Q: What does r²SCAN give for BaRh₂P₂ [I4/mmm]?
A: The volume is 19.8 Å³ per atom.

Q: What does MACE-MPA-0 (machine-learned potential) give for AlBP₂ [P3m1]?
A: The volume is 15.9 Å³ per atom.

When LiPt (P-6m2) is measured, the volume is 13.62 Å³/atom (diffraction).
Q: What does r²SCAN give for LiPt [Pm-3m]?
A: The volume is 12.5 Å³ per atom.

Task: estimate the r²SCAN result for NaZnAl [Imma].
Answer: volume 19.1 Å³ per atom

Task: estimate the r²SCAN+rVV10 result for Hf9Ge5Te7 [P3m1].
Answer: volume 24.4 Å³ per atom

Q: What does r²SCAN give for CaAgCuO₄ [C2/c]?
A: The volume is 11.8 Å³ per atom.

Experiment gives PrAlO3 (R-3c) a volume of 10.78 Å³/atom (diffraction).
Task: estimate the r²SCAN result for PrAlO₃ [R-3c].
Answer: volume 10.7 Å³ per atom

Task: estimate the GGA-PBE result for CdZn₂S₃ [I-4m2].
Answer: volume 22.0 Å³ per atom

Q: What does r²SCAN give for ZrMoRu2As2 [P21/m]?
A: The volume is 15.6 Å³ per atom.

Task: estimate the r²SCAN+rVV10 result for K₂ThI₆ [P-31m].
Answer: volume 47.9 Å³ per atom

Q: What does MACE-MPA-0 (machine-learned potential) give for PbTiO₂S [Pmm2] (at 3 GPa) (remark: doubtful: it relaxed to a cell whose proportions differ from the given one's by over 8%)?
A: The volume is 16.4 Å³ per atom.

As measured, LiAlO2 (P41212) has a volume of 10.52 Å³/atom (diffraction).
Task: estimate the PET-MAD-S 1.6+D3(BJ) (machine-learned potential) result for alpha-LiAlO₂ [R-3m].
Answer: volume 7.8 Å³ per atom